{"compound": "tetragonal TiP2S6", "space_group": "P42/m", "method": "DFT (r2SCAN)", "splitting of the top two valence bands [eV]": 0.00}
{"compound": "monoclinic sodium neodymium dysprosium telluride Na3Nd2DyTe6", "space_group": "C2/m", "method": "r²SCAN+rVV10", "remark": "4f levels left out", "convex hull distance ΔE_hull [meV atom⁻¹]": 2, "ρ [g cm⁻³]": 5.53, "ΔHf (incl. SOC) [eV atom⁻¹]": -1.560}
{"compound": "Mo(110)/4H-SiC(0001) contact with Zr substituted for Mo at the interface", "system": "1.22 × 10¹⁴ atoms per square centimeter", "method": "DFT (r2SCAN)", "remark": "the cell has a built-in field; an idealized interface; this method failed its lab check on Si and Ge", "n-type Schottky barrier height [eV]": 1.72, "p-type SBH [eV]": 0.88}
{"compound": "monoclinic Ti4NdPb2NaO12", "space_group": "Pm", "method": "DFT (r2SCAN)", "K0 [GPa]": 126}
{"compound": "monoclinic strontium nickel fluoride Sr2NiF7", "space_group": "P21/c", "method": "r²SCAN+U", "minimum nickel–fluorine bond distance d_min [Å]": 1.79, "minimum strontium–fluorine bond distance d_min [Å]": 2.34}
{"compound": "tetragonal lanthanum zinc gallium germanide La2Zn4Ga3Ge", "space_group": "P-4m2", "method": "DFT (r2SCAN)", "Poisson's ratio σ": 0.29, "ρ [g cm⁻³]": 6.97, "B [GPa]": 78.6}
{"compound": "triclinic TlCsSiSe3", "space_group": "P-1", "method": "r²SCAN+rVV10", "per-atom electron population of the occupied Cs(5p) states": 6.0, "Cs 5p-band center vs. VBM (occupied states) [eV]": -7.91, "per-atom electron population of the occupied Tl(6s) states": 1.9, "Tl 6s-band center vs. VBM (occupied states) [eV]": -4.06, "per-atom electron population of the occupied Tl(6p) states": 1.0, "per-atom electron population of the occupied Si(3p) states": 2.3}
{"compound": "orthorhombic HgAg2SiS2Te2", "space_group": "Fmm2", "method": "hybrid DFT (HSE06)", "volume per atom [A^3/atom]": 28}
{"compound": "tetragonal NbYO4", "experimental value": "NbYO4 (monoclinic fergusonite, C2/c): band gap = 4.56 eV (powder, 300 K, diffuse reflectance)", "method": "GW (G₀W₀@r²SCAN)", "theoretical E_gap [eV]": 6.0}
{"compound": "monoclinic intermetallic ZrGa2Al3", "space_group": "C2/c", "system": "(001) surface plane, 7.8 Å thick", "method": "DFT (PBEsol)", "surface energy per unit area [J m-2]": 0.9}
{"compound": "intermetallic CaCu2Al", "system": "(11-20) slab, thickness ≈ 10 Å, Ga substituted for the outermost Al", "method": "DFT (r2SCAN)", "E_vac − EF [eV]": 3.8}
{"compound": "R-3m CuInO2(11-20) on F-43m SiGe(110)", "method": "r²SCAN+rVV10", "ideal work of separation [J m-2]": 2.27, "minimum distance across the interface d_min [Å]": 1.63, "interfacial dipole energy [eV]": -1.37}
{"compound": "tetragonal intermetallic Na8Sr", "space_group": "I4/mmm", "method": "DFT (r2SCAN)", "volume per atom [A^3/atom]": 40}
{"compound": "double perovskite RuLuSr2O6", "method": "DFT (r2SCAN)", "K0 [GPa]": 156}
{"compound": "CaZnOS", "space_group": "Pnma", "method": "DFT (r2SCAN)", "mean phonon frequency ⟨ω⟩ for Ca atoms [cm-1]": 202, "mean phonon frequency ⟨ω⟩ for Zn atoms [cm-1]": 167, "mean phonon frequency ⟨ω⟩ for O atoms [cm-1]": 413, "mean phonon frequency ⟨ω⟩ for S atoms [cm-1]": 234}
{"compound": "orthorhombic Sc3BSe6", "space_group": "Cmc21", "method": "r²SCAN+SOC", "magnitude of the valence-band spin splitting [meV]": 0.00, "conduction-band spin splitting [meV]": 0.00}
{"compound": "tetragonal AcLa2O4Br", "space_group": "P4/mmm", "method": "DFT (r2SCAN)", "per-atom electron population of the occupied Ac(5f) states": 0.4, "Ac 5f-band center vs. VBM (occupied states) [eV]": -1.01, "per-atom electron population of the occupied O(2p) states": 4.7, "O 2p-band center vs. VBM (occupied states) [eV]": -1.23, "per-atom electron population of the occupied Br(4p) states": 5.5, "Br 4p-band center vs. VBM (occupied states) [eV]": -2.56}
{"compound": "rhombohedral Cr2Fe3P6TeO24", "space_group": "R3", "method": "r²SCAN+U", "per-atom electron population of the occupied Te(5s) states": 1.7, "Te 5s-band center vs. VBM (occupied states) [eV]": -10.43, "per-atom electron population of the occupied Te(5p) states": 1.8, "Te 5p-band center vs. VBM (occupied states) [eV]": -7.44, "per-atom electron population of the occupied O(2p) states": 5.0, "O 2p-band center vs. VBM (occupied states) [eV]": -4.98}
{"compound": "bcc Fe", "experimental value": "ordered moment = 2.175 μB (α, for Fe, 300 K, spin moment), saturation magnetisation = 2.202 T", "method": "DFT (r2SCAN)", "max. atomic moment [Bohr magnetons]": 2.81, "μ_0M_s [T]": 2.63, "spin polarization ratio at the Fermi energy (absolute value) [%]": 65, "energy advantage of parallel spin alignment over the best alternative arrangement [meV per magnetic atom]": 357}
{"compound": "trigonal potassium bismuth magnesium fluoride KBiMgF6", "space_group": "P-31c", "method": "DFT (r2SCAN)", "volume per atom [A^3/atom]": 17}
{"compound": "triclinic gallium aluminum oxide GaAl3O6", "space_group": "P-1", "system": "point defect Al_Ga, at the defect's most favorable μ limit", "method": "r²SCAN with HSE06 band edges", "E_form at the VBM (q = 0) [eV]": -0.02}
{"compound": "triclinic C14H28Al4B2Br14N4", "space_group": "P-1", "method": "r²SCAN+rVV10", "volume per atom [A^3/atom]": 15}
{"compound": "tetragonal calcium silicide Ca5Si3", "space_group": "I4/mcm", "method": "DFT (r2SCAN)", "mean linear expansion coefficient α at 1000 K [ppm/K]": 14.5}
{"compound": "orthorhombic intermetallic V5Cr", "space_group": "Cmmm", "method": "r²SCAN+SOC", "magnetic polarization J (spin only) [T]": 0.11}
{"compound": "monoclinic lanthanum iron nitride La2FeN3", "space_group": "C2/c", "method": "DFT (r2SCAN)", "Néel point [K]": 320, "mean-field transition temperature TMF [K]": 1620, "θCW [K]": -1640}
{"compound": "eta-MgZn2", "space_group": "P63/mmc", "experimental value": "MgZn2 (η', distorted Ni2In (B8_2) type, P21/m): density = 4.34 g/cm³ (density from lattice constants, precipitate in Al-Zn-Mg alloy, electron diffraction)", "method": "DFT (r2SCAN)", "ρ [g cm⁻³]": 5.38, "formation energy with respect to competing phases [meV atom⁻¹]": -21, "cohesive energy per atom [eV atom⁻¹]": 1.71, "electronic DOS g(EF) [per eV per atom]": 0.21}
{"compound": "monoclinic bismuth tantalum oxide BiTaO4", "space_group": "Cm", "method": "r²SCAN+D3(BJ)", "remark": "without LO-TO splitting", "highest Γ-point phonon frequency [cm-1]": 760}
{"compound": "monoclinic intermetallic Pd4Pt2Zn", "space_group": "C2/m", "method": "DFT (r2SCAN)", "principal component of the electric field gradient at the zinc site [×10²¹ V/m²]": -0.66, "EFG asymmetry (Zn)": 0.18, "absolute value of the nuclear quadrupole coupling constant of zinc [MHz]": 1.95, "highest NQR transition frequency for Zn [MHz]": 0.582}
{"compound": "BaMg2Ag2Sn2", "space_group": "R-3m", "method": "DFT (r2SCAN)", "lightness (L*)": 74, "a* value": -1, "b* coordinate in CIELAB colour space": -4, "chroma in the CIE L*a*b* colour space": 4}
{"compound": "tetragonal Co4Mn2SiGe", "space_group": "P4/mmm", "method": "DFT (PBEsol)", "formation energy from the elements [eV atom⁻¹]": -0.4}
{"compound": "cubic palladium gold antimonide Pd12Au3Sb", "space_group": "Im-3m", "method": "DFT (r2SCAN)", "net magnetization [μB/atom]": 0.0}
{"compound": "tetragonal intermetallic AuHg4", "space_group": "I4/m", "method": "BEEF-vdW", "density of electronic states g(E) within roughly 0.2 eV on either side of the Fermi level [states/eV per atom]": 0.265}